Computed values

- Ir4PdIn5 (#123): DFT (r2SCAN) bulk modulus B0 182 GPa
- Hf2Cu4ZnAl (#164): DFT (r2SCAN) bulk modulus B0 144 GPa
- NdAuGe (P63mc): DFT (r2SCAN) bulk modulus B0 92 GPa
- Hf2Se4BrCl3 (#1): PET-OMAD-S+D3(BJ) (machine-learned potential) bulk modulus B0 32 GPa
- Sc4Ir5Ga (#123): DFT (r2SCAN) bulk modulus B0 191 GPa
- CaPdO3 (#63): DFT (PBEsol) bulk modulus B0 156 GPa
- Rb4NbInP4 (#23): DFT (r2SCAN) bulk modulus B0 24 GPa
- Mg2CdNd (#225): HSE12 bulk modulus B0 99 GPa
- Zr2FePdSb2 (I-42d): DFT (r2SCAN) bulk modulus B0 138 GPa
- Y2Ni3AuGa4 (#115): DFT (r2SCAN) bulk modulus B0 119 GPa
- ramsdellite TiO2: DFT (r2SCAN) bulk modulus B0 89 GPa [experimental value: bulk modulus 309 GPa (quasi-hydrostatic compression in a laser-heated diamond anvil cell)]
- Ba2ScO3Cl (#129): DFT (r2SCAN) bulk modulus B0 72 GPa
- CuAl (#187): DFT (r2SCAN) bulk modulus B0 126 GPa
- Bi2CN2O2 (P63/mmc): DFT (PBEsol) bulk modulus B0 106 GPa
- Li4MoO5 (#9): r²SCAN+U bulk modulus B0 74 GPa
- AlSiO3 (P-31m): r²SCAN+rVV10 bulk modulus B0 170 GPa